crystal, symmetry, case, experiment, method, remark, result
rock-salt CaO, Fm-3m, -, band gap 7.09 eV (rock-salt), DD-r2SCANH, -, theoretical band-gap energy 6.73 eV
Ba3SnSi2O9, C2/c, -, -, HSE06, -, theoretical smallest valence-to-conduction band separation at the same k-point 4.84 eV
NiB, No. 63, +1% biaxial strain in the (001) plane, -, LDA (VWN), -, electronic DOS in a window of about ±0.2 eV centered on the Fermi energy 0.290 states/eV per atom; average Fermi velocity 4.478 10⁵ m/s
Ni(NH3)2Cl2, No. 44, -, -, r2SCAN+rVV10, -, calculated density 2.52 g/cm^3; cohesive energy of the solid 3.48 eV/atom
CaCN2, No. 166, at 2 GPa, -, HSE06@PBE, -, theoretical minimum direct band gap 5.715 eV
antifluorite Mg2Pb, -, -, volume 26.62 Å³/atom (diffraction), PBEsol, -, atomic volume 26.5 Å^3/atom
ordered K0.75Na1.25S, No. 215, -, -, PET-OMAD-S (machine-learned potential), doubtful: the cell is unstable against strain in DFT, bulk modulus B 24 GPa
BeB2C2, No. 164, -, -, r2SCAN, -, calculated density 2.30 g/cm^3; cohesive energy of the solid 6.24 eV/atom